First-principles data

| Formula | Symmetry | Case | Theory | Result | experimental value |
|---|---|---|---|---|---|
| AgSbCl6 | R-3, rhombohedral | - | HSE06 | computed smallest direct gap 2.21 eV | - |
| InYF6 | R-3, rhombohedral | - | r²SCAN+rVV10, averaged at 300 K | direction-averaged hole mass 11.07 m_0 | - |
| In3P2SI | Pmn21, orthorhombic | - | r²SCAN+rVV10 | energy separation between the highest and second-highest valence bands at the VBM k-point 0.47 eV; minimum energy separation to the next conduction band for states near the CBM 0.38 eV; minimum VB1–VB2 splitting over states near the VBM 0.35 eV; mean in-plane effective mass of electrons me* 0.15 m_0 | - |
| CuZn3RhO5 | P3m1 | - | r²SCAN | crystallographic density Dx 6.23 g/cm³; formation energy ΔEcp relative to the most competing phases 11 meV/atom; crystal binding energy relative to isolated atoms 4.09 eV atom⁻¹ | - |
| wurtzite AlSb | - | - | HSE06@PBE | computed energy gap 1.58 eV | AlSb (F-43m): band gap = 1.68 eV (27 K) |
| SnKSb | P63mc, hexagonal | - | HSE06 | net magnetic moment μ 0.00 Bohr magnetons per atom | - |
| La8P3I9 | C2/m, monoclinic | - | r²SCAN+rVV10 | crystallographic density Dx 5.38 g/cm³; crystal binding energy relative to isolated atoms 4.64 eV atom⁻¹; DOS at the Fermi level 0.491 per eV per atom | - |
| V3B4C | P63/mmc, hexagonal | - | r²SCAN | average volume per atom 8.1 A^3/atom | - |
| Ru2GeSi | P4/mmm, tetragonal | - | r²SCAN | lowest zone-centre optic mode frequency (negative when imaginary) 117.5 cm^-1; e-ph resistivity at 300 K (I ∥ ab) 4.629 uOhm cm; phonon-limited resistivity along the c axis at 300 K 6.143 uOhm cm; λe-ph 0.169; electronic mean free path ℓ at 300 K 34.41 nm | - |
| AuPH | R-3m, rhombohedral | - | r²SCAN | formation enthalpy -0.05 eV atom⁻¹ | - |
| 2H delafossite InCuO2 | - | 2 GPa | PBEsol | cell length a 3.287 Å; cell length c 11.53 Å; crystallographic density Dx 6.479 g/cm³; mean nearest-neighbour distance 1.908 Å; shortest Cu–neighbor distance in the first coordination shell 1.819 Å; maximum distance from Cu to its first-shell neighbors 1.819 Å | - |
| CdBeSSe | P3m1, trigonal | (0001) biaxial strain, ε = -3.6% | PBEsol+D3(BJ) | computed energy gap 0.44 eV | - |
| CrCs2Te2 | P42/mcm, tetragonal | - | r²SCAN | formation enthalpy -0.89 eV atom⁻¹ | - |
| AlIn2Cu3O6 | C2/m, monoclinic | (100) slab, 21.1 Å thin film | PBEsol | mean nearest-neighbour distance 1.879 Å; slab thickness between the outermost nuclei 20.53 Å; separation of the closest pair of atoms 1.784 Å | - |
| NaLi2NbS4 | I-42m | - | r²SCAN | formation enthalpy -1.32 eV atom⁻¹ | - |
| Ir2P | Fm-3m, cubic | - | PBEsol | mean density of states in a window of roughly ±0.2 eV centred on EF 0.300 states/eV per atom; Fermi velocity averaged over the Fermi surface 9.885 10⁵ m/s; Drude plasma energy ħω_p averaged over directions 7.822 eV; directionally averaged resistivity–mean free path product 9.141 10⁻¹⁶ Ω m² | - |